Zr3GaP [Cmcm, #63] | r2SCAN meta-GGA | states at the Fermi level 0.51 per eV per atom
half-Heusler TaRhSn | r2SCAN meta-GGA | energy above hull 0.0 meV/atom | cohesive energy 6.08 eV/atom | density 11.47 g/cm³ | formation energy with spin-orbit coupling -0.522 eV/atom
YbPo [Fm-3m, #225] | Boltzmann equation in r2SCAN | share of the lattice thermal conductivity that is tunnelling between modes at 300 K by the Boltzmann equation in r2SCAN 0.55 % | mean width of the phonons, as a share of their frequency, at 300 K by the Boltzmann equation in r2SCAN 0.93 %
Ba2GaO3Br [P4/nmm, #129], at the lattice parameters of Ba2InO3Br | DFT (PBEsol) | lowest optical phonon at the zone centre (negative if imaginary) -142.3 cm⁻¹ | mean electronic relative permittivity 4.649 | long-wavelength refractive index (mean over directions) 2.156 | birefringence (extraordinary less ordinary index) -0.098
SrLaTa2O3N3 [Pc, #7] | r2SCAN+rVV10 | volume 13.1 Å³ per atom
TlCu2AsCl6 [R-3] | r2SCAN+rVV10 | electron density of states mass 0.73 m_e | effective density of conduction states at 300 K 1.6e+19 per cm³ | distance to the next conduction band 0.30 eV | hole mass 6.9 m_e | hole density of states mass 16 m_e | effective density of valence states at 300 K 1.6e+21 per cm³
CrRh2S4 [Fd-3m, #227] | SCAN+rVV10 | largest spin moment on one atom 3.177 μB
BaSrMgSi2O7 [P2_1, #4] | r2SCAN meta-GGA | electron density of states mass 0.47 m_e | effective density of conduction states at 300 K 8e+18 per cm³ | distance to the next conduction band 1.05 eV | hole mass 6.3 m_e | hole density of states mass 9.9 m_e | effective density of valence states at 300 K 7.8e+20 per cm³
ZnAl2S4 [P-42m, #111] | HSE06 hybrid DFT | computed band gap 4.07 eV; vs measured: ZnAl2S4 (Fd-3m): band gap 3.5 eV (single crystal, 300 K, optical absorption edge)
HgC4N3H5Cl2 [P2_1/m, #11], holes in the valence band | r2SCAN+SOC | Seebeck coefficient at 600 K (doping 1e+18 per cm³) 747 μV/K | Seebeck coefficient at 600 K (doping 1e+19 per cm³) 549 μV/K | Seebeck coefficient at 600 K (doping 1e+20 per cm³) 354 μV/K | Seebeck coefficient at 600 K (doping 1e+21 per cm³) 176 μV/K
CsCl-type NdCd(100) contact on tetragonal SnO(001) | r2SCAN+rVV10 with HSE06 band edges (remark: this method failed a lab check: a barrier's change between two metals on one substrate; 4f levels left out) | electron barrier -0.06 eV | hole barrier 0.30 eV
CrMn2AsN [I-42m, #121] | r2SCAN meta-GGA | states at the Fermi level per eV per atom of its element (Cr 3d) 0.38 | states at the Fermi level per eV per atom of its element (Mn 3d) 0.34 | states at the Fermi level per eV per atom of its element (As 4s) 0.019 | states at the Fermi level per eV per atom of its element (As 4p) 0.27 | states at the Fermi level per eV per atom of its element (N 2p) 0.071
Sc9HfAl2 [P4/mmm, #123] | r2SCAN meta-GGA | Curie Weiss temperature 218 K
PtGaO4 [I41md], at 300 K | r2SCAN meta-GGA | lattice thermal conductivity within one 100 nm grain (a) 12 W/(m K) | lattice thermal conductivity within one 100 nm grain (b) 12 W/(m K) | lattice thermal conductivity within one 100 nm grain (c) 14 W/(m K)
Ag15CuBe8Ge8O32 [I-4, #82], element: Cu | a learned potential, harmonic, on a structure that the potential relaxed and DFT didn't | lowest optical phonon at Γ (negative if imaginary) by a learned potential -48 cm⁻¹ | highest phonon at Γ without the LO shift by a learned potential 872 cm⁻¹ | lowest phonon among the waves that double the cell (negative if imaginary) by a learned potential -39 cm⁻¹ | most imaginary phonon (negative, or 0 if there is none) by a learned potential -48 cm⁻¹ | top of the phonon spectrum by a learned potential 884 cm⁻¹
C31H26N2O4S2 [P1] | r2SCAN+rVV10 shifted to the HSE06 gap | onset of direct absorption at 10 per μm 1.85 eV | efficiency of an ideal solar cell 0.5 μm thick by direct absorption 23.9 %
Mn2CoGaC [P4/mmm] | r2SCAN meta-GGA | formation energy -0.08 eV per atom
WRh7 [Fm-3m] | r2SCAN meta-GGA (remark: metallic, and in good metals electrons carry most of the heat) | electronic thermal conductivity by Wiedemann Franz at 300 K 86 W/(m K) | bulk over shear modulus 1.72 | longitudinal sound speed 6.23 km/s | transverse sound speed 3.56 km/s | mean sound speed 3.96 km/s | Debye temperature 490 K | minimum lattice thermal conductivity 1.3 W/(m K)
AgRhS2(10-14) surface [R3m, #160] | r2SCAN+rVV10 (remark: may be polar) | surface energy 0.77 J/m²
Ba2MgAs2 [Cmc21] | r2SCAN+rVV10 and r2SCAN | mean longitudinal polar phonon 23 meV
LaCr2P2 [I4/mmm, #139] | r2SCAN meta-GGA | mean interband ε2 from 800 to 2500 nm 19
Y2MgCo2 [Immm] | r2SCAN meta-GGA | bulk modulus 64 GPa
lizardite (Mg3Si2O5(OH)4) [P31m, #157] | r2SCAN+rVV10 | gap slope with pressure 20.2 meV/GPa | computed gap slope with log volume -1.35 eV | computed least direct gap slope with log volume -1.37 eV | hydrostatic bulk modulus 66.9 GPa
Ti5Nb2O14 [Cmmm, #65] | HSE06 hybrid DFT | computed gap of one spin 1.14 eV
amorphous In2O3, interstitial N, mean over sites | HSE06 hybrid DFT (remark: this method failed its lab check; a learned potential made the glass) | effective correlation energy U (charge 0) 0.19 eV | effective correlation energy U (charge -1) 0.24 eV | effective correlation energy U (charge -2) -0.55 eV
MgCd4Zn3S8 [P3m1, #156] | HSE06 hybrid DFT | computed smallest direct gap 2.383 eV
LuVO3 [Pnma] | r2SCAN+U | rms displacement along one axis at 0 K (Lu) 0.030 Å | rms displacement along one axis at 0 K (V) 0.036 Å | rms displacement along one axis at 0 K (O) 0.053 Å
K3PmCl6 [P2_1/c, #14] | r2SCAN+rVV10 | electron density of states mass 17 m_e | effective density of conduction states at 300 K 1.7e+21 per cm³ | distance to the next conduction band 0.00 eV | hole mass 17 m_e | hole density of states mass 20 m_e | effective density of valence states at 300 K 2.3e+21 per cm³
CaPbHf2O6 [Imm2, #44], +3% (100) biaxial strain | BLYP | computed smallest direct gap 3.434 eV
Mg6AuZn2 [P-3m1, #164] | r2SCAN meta-GGA | nearest neighbours (Mg–Au) 2.70 Å | nearest neighbours (Mg–Zn) 2.77 Å
Y2AuZn3Ga4 [P-4m2, #115] | r2SCAN meta-GGA (remark: metallic, and in good metals electrons carry most of the heat) | bulk over shear modulus 2.22 | longitudinal sound speed 4.36 km/s | transverse sound speed 2.32 km/s | mean sound speed 2.59 km/s | Debye temperature 293 K | minimum lattice thermal conductivity 0.72 W/(m K)
CdGa4P4S [R3m, #160], Mg_Ga, Wyckoff site 3a, x = 0, y = 0, z = 0.59 | r2SCAN with HSE06 band edges | transition level above valence band (0/-1) 0.06 eV | transition level below conduction band (0/-1) 2.30 eV